Computed values

Cu3PSe3S [Cm], (110) surface, ending in half a plane of Cu over Se, Cu and S, from the bulk band edges by r²SCAN → CBM depth below vacuum 4.18 eV
Nb₂PdAl₃ [P6₃/mmc] by r²SCAN → shortest Pd–Al bond length 2.52 angstrom, minimum Nb–Nb interatomic distance 2.83 angstrom
CaPd₄Ga₈ [I4/mmm] by r²SCAN → hyperbolic window width 0.00 eV, average interband ε₂ between 800 and 2500 nm 43
C₉H₆CoN₆O₂(401̄) surface [C2/m], terminated by N (out of C₂H₄N), with 3 N (out of C₂N₃), 2 C (out of C₂N₃), H₂N, N, 2 O, C, C₂H₄ (out of C₂H₄N) and 2 C beneath, from the bulk band edges by r2SCAN+rVV10 → CBM depth below vacuum 4.19 eV
Ag₂HgSnTe₂Se₂ [Fmm2], conduction electrons by r2SCAN + spin-orbit coupling (remark: The undoped crystal's own electrons and holes change the coefficient by 10 μV/K or more up to 10¹⁹ per cm³ at 300 K, up to 10¹⁹ at 600 K and up to 10²⁰ at 900 K, and the second set's often at heavier doping and lower temperature too. Those values hang on the overlap, and on giving electrons and holes the same relaxation time. r2SCAN can close a real gap. HSE06 gives these bands a gap of 0.12 eV) → largest ratio of power factor to scattering time at 300 K 3.0 ×10¹⁰ W/(m K² s), largest ratio of power factor to scattering time at 600 K 10 ×10¹⁰ W/(m K² s), largest ratio of power factor to scattering time at 900 K 20 ×10¹⁰ W/(m K² s)
Eu₂CuTe₄ [P4̄m2] by r2SCAN+rVV10 → abs(m_spin) on Eu (SOC) 6.75 μ_B, net spin moment with SOC 13.51 μB per formula unit
SrSn₂O₃ [Pcca] by r2SCAN+rVV10 → tin 5s occupation number per atom 1.5, barycentre of the filled part of the Sn 5s band referenced to the valence band edge E_v -4.25 eV, tin 5p occupation number per atom 1.3, barycentre of the filled part of the Sn 5p band referenced to the valence band edge E_v -2.63 eV, oxygen 2p occupation number per atom 5.1, barycentre of the filled part of the O 2p band referenced to the valence band edge E_v -3.09 eV
ScZr₅ [Cm] by r²SCAN → minimum Zr–Zr interatomic distance 3.15 angstrom, shortest Sc–Zr bond length 3.16 angstrom
Ti₃Co₂In₃ [P6̄2m] by r²SCAN → elastic constant C11 225 GPa, elastic constant C12 81.0 GPa, elastic constant C13 69.4 GPa, elastic constant C33 206 GPa, elastic constant C44 74.4 GPa
Mn6FeCo [P4/mmm] by r²SCAN → shear elastic modulus 79 GPa
Sc4GaGeN [Cmcm] by r²SCAN → small-sphere absorption in water over the 400–700 nm range 16 μm²/μm³, small-sphere absorption in water over the 700–1350 nm range 4.5 μm²/μm³
Ta4WS8 [P63/mmc] by r²SCAN → abs(m_spin) on W (SOC) 1.11 μ_B
BaInNbO₅ [C2/c] by r2SCAN shifted to the HSE06 gap → zero-frequency electronic refractive index 2.02, high-frequency dielectric constant ε_∞ 4.10, RI at 589 nm 2.08, optical birefringence (λ → ∞) 0.031, birefringence (λ = 589 nm) 0.040, reciprocal dispersive power 24
2H-tungsten diselenide, vacancy–nitrogen defect pair (V_{W}–N_{Se}) by r²SCAN (remark: N_Se–v_W(0) is lower with its parts further apart) → E_b for N_{Se}× + V_{W}× -> (N_{Se}-V_{W})× (energy cost of separating the pair) -0.24 eV
magnesium selenate [I4̄] by r2SCAN shifted to the HSE06 gap → zero-frequency electronic refractive index 1.49, high-frequency dielectric constant ε_∞ 2.22, RI at 589 nm 1.50, optical birefringence (λ → ∞) 0.013, birefringence (λ = 589 nm) 0.014, reciprocal dispersive power 57
Fe₃Sn₂ [Pnma] by r²SCAN → magnetization M 1.50 μ_B/atom; vs experimental value: Fe3Sn2 (R-3m): net moment = 1.26 μB/atom (roughly, at 5 K, by magnetometry, on a single crystal)